First-principles data

scheelite-type BaWO4, Rb-for-Ba substitution, substitution level 1/4 / r2SCAN / lattice parameter a 5.694 Å / c-axis length 12.66 Å / average distance from the impurity site to the 8 nearest atoms 2.864 Å / ΔV_atom/V_atom 1.585 %
LaY4Ag (#123), Pd-for-Ag substitution, substitution level 1/4 / r2SCAN / lattice parameter a 3.665 Å / c-axis length 13.65 Å / average distance from the impurity site to the 8 nearest atoms 3.070 Å / ΔV_atom/V_atom -1.241 %
K2CuIn3Se6 (#15) / PBE+D3 / lattice parameter a 11.459 Å / unit cell dimension b 11.466 Å / c-axis length 21.348 Å / lattice angle β 97.94 deg
InBPAs (#25) / r2SCAN / lattice parameter a 3.627 Å / unit cell dimension b 3.705 Å / c-axis length 5.669 Å
CdBiS2Cl (#12), I-for-Cl substitution, substitution level 1/6 / HSE06 / lattice parameter a 13.06 Å / unit cell dimension b 3.992 Å / c-axis length 9.672 Å / average distance from the impurity site to the 2 nearest atoms 2.972 Å / ΔV_atom/V_atom 2.485 %
KTaO3 (#221) / HSE06 / lattice parameter a 3.986 Å [measured: a = 3.984 Å (X-ray powder diffraction)]
BaInZnGa2 (F222) / r2SCAN / lattice parameter a 6.457 Å / unit cell dimension b 6.465 Å / c-axis length 11.37 Å / crystallographic density D_x 6.398 g/cm3 / average nearest-neighbor distance ⟨d_NN⟩ 2.841 Å / average distance from In to its 4 nearest neighbors 2.753 Å
MnAl5 (#38) / r2SCAN / lattice parameter a 4.473 Å / unit cell dimension b 8.084 Å / c-axis length 4.661 Å / crystallographic density D_x 3.740 g/cm3 / average nearest-neighbor distance ⟨d_NN⟩ 2.619 Å / average distance from Mn to its 12 nearest neighbors 2.686 Å